Calculated properties

crystal & space group & system & observed & theory & volume [Å³/atom] \\
\hline
AlB2-type YB2 & P6/mmm & - & volume = 11.98 Å³/atom (diffraction) & r²SCAN & 12.1 \\
HfMoP & P-62m & - & - & r²SCAN & 15.6 \\
zinc-blende SiGe & F-43m & - & - & PET-OMAD-S (machine-learned potential) & 21.2 \\
V3O7 & P21/m, No. 11 & - & - & r2SCAN+U & 14.4 \\
HfTaN2 & P63/mmc, No. 194 & - & - & r²SCAN & 11.1 \\
NaLiW2N2F8 & C2, No. 5 & - & - & r²SCAN & 13.7 \\
Y4P3S & Pm-3m & - & - & GGA-PBEsol & 21.6 \\
Ag3O & P-3m1 & - & Ag3O (P-31m): volume = 15.16 Å³/atom (diffraction) & r²SCAN & 14.9 \\
purple plague (AuAl2) & - & - & volume = 18.00 Å³/atom (diffraction) & GGA-PBEsol & 18.0 \\
A7 P & - & - & P (Cmce): volume = 19.03 Å³/atom (293 K, diffraction) & optB86b-vdW & 16.1 \\
Sc2NbMoC4 & R-3m, No. 166 & - & - & r²SCAN & 11.4 \\
Ti2Pd2In & P4/mbm, No. 127 & - & - & r²SCAN & 16.9 \\
ZnO & - & pressurized to 6 GPa & ZnO (P63mc) at ambient pressure: volume = 11.80 Å³/atom (diffraction) & GGA-PBE & 11.9 \\
layered LiCoO2 & R-3m, No. 166 & pressurized to 6 GPa & LiCoO2 (R-3m) at ambient pressure: volume = 8.06 Å³/atom (diffraction) & PBE+U & 8.0 \\
Zr2Ir2Sn & P4/mbm, No. 127 & - & - & r²SCAN & 19.0 \\
NaCrCl3 & Cc, No. 9 & - & - & PBE+U & 24.1 \\